Laboratory data

Cs2AgBiCl6 (cubic double perovskite, Fm-3m, 40 atoms per cell, single crystal, 298 K, single-crystal X-ray diffraction) | experimental | unit-cell volume 1257 Å³